Computed values

## Dion–Jacobson layered perovskite Nb₂LaCsO₇
HSE06 results
calculated least direct gap: 3.38 eV
density: 5.48 g/cm³
energy above competing phases: 13 meV/atom

## Li₃SbS₃ in R3m
HSE06 results
calculated least direct gap: 3.64 eV
density: 2.86 g/cm³
energy above competing phases: 40 meV/atom

## Mo₂WTe₆ in Cm
HSE06 results
calculated least direct gap: 1.33 eV

## cubic In₂ZnS₄
HSE06 results
calculated least direct gap: 2.56 eV
experiment: In2ZnS4 (hexagonal, P63mc): band gap 2.4 eV (powder, UV-vis diffuse reflectance)

## LaCsS₂ in R3̄m
HSE06 results
calculated least direct gap: 3.53 eV

## FeNa₂GeS₄ in I4̄
HSE06 results
calculated least direct gap: 2.85 eV

## LiBH3 in C2/m
HSE06 results
calculated least direct gap: 6.53 eV

## IrLiS₂ in R3̄m
r²SCAN+rVV10 results
calculated least direct gap: 1.43 eV

## ordered Hg₀.₇₅Cd₀.₂₅Cl in C2/m
r²SCAN+D4 results
calculated least direct gap: 1.89 eV

## CuBiI₄ in Imma
HSE06+D3 results
calculated least direct gap: 1.94 eV
density: 6.12 g/cm³
energy above competing phases: 57 meV/atom

## Mn₃As₂ in P4₂/nmc
HSE06 results
calculated least direct gap: 1.40 eV

## ordered K₀.₅Li₀.₅ScSe₂ in R3̄m
HSE06 results
calculated least direct gap: 3.05 eV

## HAsO₂ in Pca2₁
HSE06 results
calculated least direct gap: 5.00 eV

## rutile-type BeF2 in P42/mnm
HSE06 results
calculated least direct gap: 11.58 eV
density: 3.38 g/cm³
energy above competing phases: 320 meV/atom
experiment: BeF2 (amorphous): density 1.986 g/cm³ (298 K)

## InPS4 in I-4
HSE06 results
calculated least direct gap: 3.61 eV
experiment: band gap 3.44 eV

## Hf₂SrO₄F₂ in C2/c
HSE06 results
calculated least direct gap: 5.99 eV
calculated band gap with spin-orbit coupling: 5.89 eV